Calculated properties

crystal	symmetry	system	measured	theory	remark	result
CdSiO3	Ibam	-	CdSiO3 (orthorhombic): refractive index = 1.739 (at 589 nm)	PBEsol	-	lowest optical phonon at the zone centre (negative if imaginary) -50.26 cm⁻¹; mean electronic relative permittivity 3.313; long-wavelength refractive index (mean over directions) 1.820
La2Cu3Ga intermetallic	Fmmm	(010) face, terminated by LaCu2 over LaCuGa	-	r²SCAN	-	work function 3.24 eV
francium cobalt selenide Fr2CoSe2	Ibam	-	-	r²SCAN+rVV10	-	electron effective mass 5.50 m_e
LiVOsPb intermetallic	F-43m	-	-	PET-MAD-S 1.6 (machine-learned potential)	-	lowest optical phonon at the zone centre (negative if imaginary) 141.2 cm⁻¹
BiOS	P2	-	-	r²SCAN+rVV10	-	density 7.25 g/cm³; energy above competing phases 37 meV/atom; cohesive energy 3.79 eV/atom
ScMgAg intermetallic	P-62m	-	-	r²SCAN	-	field gradient Vzz (Sc) 1.44 ×10²¹ V/m²; field gradient's asymmetry (Sc) 0.16; quadrupole coupling size (Sc) 7.67 MHz; highest NQR line (Sc) 1.64 MHz; field gradient Vzz (Mg) 0.37 ×10²¹ V/m²; field gradient's asymmetry (Mg) 0.22
aluminum tin telluride Al4SnTe7	Pmn21	-	-	r²SCAN+rVV10	-	electron mass (along c) 0.39 m_e; electron mass (along b) 2.7 m_e; electron mass (along a) 2.9 m_e
Zr2Zn2GaSn intermetallic	P-6m2	at the lattice parameters of Zr2Zn2GaAl	-	r²SCAN	-	resistivity times mean free path, ρλ (along c) 8.736 10⁻¹⁶ Ω m²
K2Mg3Br8	C2/m	-	-	r²SCAN+rVV10	-	nearest neighbours (Mg–Br) 2.63 Å; nearest neighbours (K–Br) 3.19 Å
MgHg4STe4	I-4m2	under biaxial strain of -1.5% in the (001) plane	-	PBEsol	-	volume 32.0 Å³/atom
strontium iridium gold nitride Sr2IrAuN	P4/mmm	-	-	r²SCAN	-	width of hyperbolic range 0.00 eV; mean interband ε2 from 800 to 2500 nm 7.8
barium scandium oxide Ba3Sc4O9	R-3m	V_Sc, 6c site (0, 0, 0.28)	-	HSE06	further charges may be stable	transition level above valence band (+3/+2) 0.32 eV; transition level below conduction band (+3/+2) 4.64 eV; transition level above valence band (+2/+1) 0.46 eV; transition level below conduction band (+2/+1) 4.49 eV; transition level above valence band (+1/-3) 1.36 eV; transition level below conduction band (+1/-3) 3.60 eV
Rh2O3(II)-type In2O3	-	ε_biax = +3% in the (010) plane, all other strains zero	unstrained In2O3 (cubic bixbyite, Ia-3): highest zone-centre phonon = 628 cm⁻¹ (powder, 300 K, Raman scattering)	r²SCAN	without LO-TO splitting	highest zone-center phonon 563 cm-1
Li4Ge9O20	C2	-	-	r²SCAN + SOC	-	r2SCAN gap with the coupling 3.89 eV
cobalt gold molybdenum telluride CoAu2Mo2Te5	P21/m	-	-	r²SCAN+rVV10	-	largest atomic moment 1.64 μB; magnetisation 0.00 T; size of the spin polarisation at Fermi level 0.00 %; lead of parallel spins over the best other order -7 meV per magnetic atom
Ca5Pt3 intermetallic	I4/mcm	-	-	r²SCAN	-	formation energy -0.87 eV/atom
SrCa6O(PO4)4	R-3m	electron transport	-	r²SCAN + SOC	-	Seebeck coefficient at 300 K (doping 1e+18 per cm³) -430 μV/K; Seebeck coefficient at 300 K (doping 1e+19 per cm³) -238 μV/K; Seebeck coefficient at 300 K (doping 1e+20 per cm³) -83 μV/K; Seebeck coefficient at 300 K (doping 1e+21 per cm³) -17 μV/K
ScPuI4	P2/m	-	-	r²SCAN+rVV10	-	formation energy -1.32 eV/atom
BaPt4In4 intermetallic	P42/nmc	-	-	r²SCAN	-	states at Fermi level with spin-orbit coupling 0.48 per eV per atom
Sr2Rh12Sn7	P-6	-	-	r²SCAN	-	calculated band gap with spin-orbit coupling 0.00 eV
lithium gallium carbide LiGaC	F-43m	-	-	PBEsol	-	static dielectric constant 14.9
silver tantalum sulfide AgTaS3	Cmcm	-	-	r²SCAN	-	field gradient Vzz (Ag) -15.9 ×10²¹ V/m²; field gradient's asymmetry (Ag) 0.22; field gradient Vzz (Ta) 8.39 ×10²¹ V/m²; field gradient's asymmetry (Ta) 0.57; quadrupole coupling size (Ta) 643 MHz; highest NQR line (Ta) 133 MHz
Cs4PoO5	I4	-	-	r²SCAN	-	field gradient Vzz (Cs) -11.9 ×10²¹ V/m²; field gradient's asymmetry (Cs) 0.83; quadrupole coupling size (Cs) 0.990 MHz; highest NQR line (Cs) 0.196 MHz; field gradient Vzz (Po) 6.50 ×10²¹ V/m²; field gradient's asymmetry (Po) 0.00
Ta3MnRu4 intermetallic	Pmmm	-	-	r²SCAN	-	sizes of spin moments (with spin-orbit coupling, Mn) 3.95 μB